Simulation summary

Ga2Rh3Sr (#191) was studied in r2SCAN, where its cell volume per atom equals 17.6 Å3/atom.
Within PBEsol, Mg2GeO4 (magnesium orthogermanate) (#139) (at p = 16 GPa) is found to have a cell volume per atom of 9.6 Å3/atom. Experimentally, Mg2GeO4 (Fd-3m) at ambient pressure has a volume of 10.01 Å³/atom (diffraction).
Within r2SCAN, Ti8Hg (I4/mmm) is found to have a ρ_calc of 6.149 g/cc, an average distance from each atom to its closest neighbor of 2.842 angstrom, a unit-cell parameter a of 8.849 angstrom, a lattice parameter c of 4.025 angstrom and an average of the 14 shortest interatomic distances from the Ti site of 3.069 angstrom.
GaIr2 (#12) was studied in r2SCAN, where its average QTAIM charge of Ir equals -0.40 e and its average QTAIM charge of Ga equals 0.80 e.
PdSb2F12 (P-1) was studied in HSE06, where its calculated minimum direct band gap equals 2.89 eV, its calculated band gap including spin-orbit coupling equals 2.87 eV and its calculated direct band gap with SOC equals 2.89 eV.
Within MACE-MPA-0 (machine-learned potential), AgLi2NaI4 (#121) (-1.5% [110] uniaxial strain) is found to have a cell volume per atom of 37.3 Å3/atom.
Ag3VO4 (Pmn21) was studied in r2SCAN, where its cell volume per atom equals 14.7 Å3/atom. As measured, Ag3VO4 (C2/c) has a volume of 14.55 Å³/atom (153 K, diffraction).
AlGaBa2 (#160) was studied in TM, where its density of electronic states g(E) within roughly 0.2 eV on either side of the Fermi level equals 0.684 states/eV per atom and its average Fermi velocity equals 2.411 10⁵ m/s.
Zr6SiBi2 (#189) was studied in r2SCAN (remark: metallic, and in good metals electrons carry most of the heat), where its K/μ equals 1.95, its longitudinal sound velocity equals 4.82 km s⁻¹, its shear sound velocity equals 2.66 km s⁻¹, its mean sound velocity v_m equals 2.96 km s⁻¹, its Debye temperature θ_D equals 312 K and its κ_L,min equals 0.71 W/(m·K).
ThLa2K3S6 (#12) was studied in r2SCAN+rVV10, where its Th–S nearest-neighbor distance equals 2.81 angstrom, its La–S nearest-neighbor distance equals 2.89 angstrom and its K–S nearest-neighbor distance equals 3.17 angstrom.
Within r2SCAN+rVV10, C20H24N2O6 (#2) is found to have a C–H nearest-neighbor distance of 1.08 angstrom, a C–N nearest-neighbor distance of 1.30 angstrom, a C–O nearest-neighbor distance of 1.34 angstrom and a shortest C–C distance of 1.39 angstrom.
Within r2SCAN, Sn4Au4Sr3 (#71) is found to have a hyperbolic bandwidth of 0.00 eV and an avg. Im ε_inter for λ from 800 to 2500 nm of 31.
Within r2SCAN, LaB2C (#55) is found to have an unscreened free-carrier plasma energy ħω_p of 2.80 eV, a lowest bare plasma energy over all polarisations of 2.56 eV, an energy of the lowest plasmon mode of 15.72 eV, an α_s (opaque sample) of 54 %, a T_vis of a 10 nm film of 39 % and a hyperbolic bandwidth of 0.00 eV.
an Al8IrRh7(21-31) slab (#160) was studied in r2SCAN, where its surface energy equals 1.84 J m-2.
AuCs5O2Te (#123) (-1.5% [001] uniaxial strain) was studied in SCAN+rVV10, where its electron band mass equals 0.97 m₀.
Bi2PoSe2 (#160) was studied in HSE06, where its calculated minimum direct band gap equals 0.65 eV and its calculated band gap including spin-orbit coupling equals 0.00 eV.
Within r2SCAN, NiHf4Si (#97) is found to have an interband imaginary permittivity ε″ at 3 eV of 13 and an interband imaginary permittivity ε″ at 5 eV of 7.9.
EuCe3O4Cl4 (#25) was studied in r2SCAN+U, where its formation enthalpy equals -3.41 eV per atom.
Within r2SCAN+rVV10 and r2SCAN, Ag2HgSnS4 (Pmn21) (remark: signs depend on the cell's orientation) is found to have a piezo constant e15 of 0.34 C/m2, a piezo constant e24 of 0.26 C/m2, a piezo constant e31 of 0.17 C/m2, a piezo constant e32 of 0.37 C/m2 and a piezo constant e33 of -0.61 C/m2.
Sb5O10P (#19) was studied in r2SCAN, where its E above hull equals 6 meV/atom, its cohesive energy equals 4.41 eV per atom, its ρ_calc equals 5.40 g/cc and its SOC-corrected formation energy equals -1.620 eV per atom.
Ca3Bi3As2PS3 (Cm) was studied in r2SCAN, where its electron band mass equals 0.56 m₀.
Hf2Pt3Cu (P4mm) was studied in r2SCAN, where its ρ_calc equals 16.77 g/cc, its E_compound − E_competing phases equals 23 meV/atom, its cohesive energy equals 6.64 eV per atom and its N(E_F) equals 0.29 per eV per atom.
Zr6CrSi2 (P-62m) was studied in r2SCAN, where its average QTAIM charge of Zr equals 0.97 e, its average QTAIM charge of Cr equals -1.79 e and its average QTAIM charge of Si equals -2.00 e.
Within r2SCAN+U, Sr2ErMoO6 (P21/c) is found to have an effective valence band density of states (300 K) of 1.5e+20 per cm³, a spacing between the uppermost valence band and the next one of like spin of 0.00 eV and an energy separation between the spin-up and spin-down valence-band maxima of 1.85 eV.